Q: What does r2SCAN meta-GGA give for LiAg2F4 (I4/mcm)?
A: The formation energy is -1.75 eV per atom.

Q: What does r2SCAN+U give for LiCrO2 (Cmc21)?
A: The formation energy is -2.38 eV per atom.

Task: estimate the DFT (PBE) result for LaRhP (P6_3/mmc).
Answer: formation energy -1.25 eV per atom

Task: estimate the DFT (PBE) result for BaVS3 (Cmc21).
Answer: formation energy -1.41 eV per atom

Q: What does r2SCAN+rVV10 give for cubic CaGeO3 perovskite (Pm-3m)?
A: The formation energy is -2.50 eV per atom.
In the lab, CaGeO3 (triclinic, P-1) shows a formation enthalpy of -1285.3 kJ/mol (298 K).

Task: estimate the HSE06 hybrid DFT result for NaYSe2 (R-3m).
Answer: formation energy -1.93 eV per atom

Q: What does r2SCAN meta-GGA give for ScInTe2 (R-3m)?
A: The formation energy is -1.00 eV per atom.

Task: estimate the r2SCAN meta-GGA result for Ba4PbBi2O10 (I4/mmm).
Answer: formation energy -2.07 eV per atom

Q: What does r2SCAN+rVV10 give for SbOCl (Pnma)?
A: The formation energy is -1.30 eV per atom.
In the lab, SbOCl (P21/c) shows a formation enthalpy of -374 kJ/mol.

Task: estimate the r2SCAN meta-GGA result for CuRhSnS4 (Imma).
Answer: formation energy -0.59 eV per atom

Q: What does DFT-LDA give for Pb2HfO4 (Fmm2)?
A: The formation energy is -2.28 eV per atom.

Task: estimate the r2SCAN meta-GGA result for CsNaLi3Cl5 (Pmc2_1).
Answer: formation energy -2.09 eV per atom

Q: What does DFT (PBE) give for Mg2TiSnO6 (R3)?
A: The formation energy is -2.48 eV per atom.

Q: What does DFT-LDA give for ScMg4 (I4/m)?
A: The formation energy is 0.03 eV per atom.

Task: estimate the DFT (PBE) result for TiCoAs (Pnma).
Answer: formation energy -0.79 eV per atom

Q: What does r2SCAN meta-GGA give for VNi3Be4 (P4/mmm)?
A: The formation energy is -0.29 eV per atom.

Q: What does DFT (PBE) give for CsBe2F5 (P321)?
A: The formation energy is -3.20 eV per atom.

Task: estimate the r2SCAN meta-GGA result for MgRh6B4 (P-6m2).
Answer: formation energy -0.29 eV per atom

Task: estimate the r2SCAN+rVV10 result for CuAs2O3Cl (P6mm).
Answer: formation energy -1.01 eV per atom

Q: What does DFT (PBEsol) give for PtRhO2 (R-3m)?
A: The formation energy is -0.57 eV per atom.

Q: What does r2SCAN meta-GGA give for Hg3ZnSe2Cl4 (Cmc2_1)?
A: The formation energy is -0.81 eV per atom.

Task: estimate the r2SCAN meta-GGA result for CaHgOBr2 (P21/m).
Answer: formation energy -1.66 eV per atom

Task: estimate the r2SCAN meta-GGA result for GdLuNi4 (F-43m).
Answer: formation energy -0.39 eV per atom

Q: What does DFT (PBE) give for SrAuOBr (Cmcm)?
A: The formation energy is -1.58 eV per atom.

Task: estimate the HSE06 hybrid DFT result for Ba3Hf2ZrO9 (P-3m1).
Answer: formation energy -3.45 eV per atom

Task: estimate the DFT (PBE) result for Cs4PbMnTe4 (I222).
Answer: formation energy -0.80 eV per atom

Q: What does r2SCAN meta-GGA give for KTlBi2S4 (P2/m)?
A: The formation energy is -0.71 eV per atom.

Task: estimate the DFT-LDA result for L12 ZrIr3.
Answer: formation energy -0.75 eV per atom

Task: estimate the r2SCAN meta-GGA result for Ca3Au2In (Cmmm).
Answer: formation energy -0.73 eV per atom

Q: What does rev-vdW-DF2 give for MoSeI (F-43m)?
A: The formation energy is -0.51 eV per atom.

Task: estimate the r2SCAN meta-GGA result for NiCu3Be4 (Im-3m).
Answer: formation energy -0.18 eV per atom

Q: What does r2SCAN+rVV10 give for LaNi2Ge2 (I4/mmm)?
A: The formation energy is -0.72 eV per atom.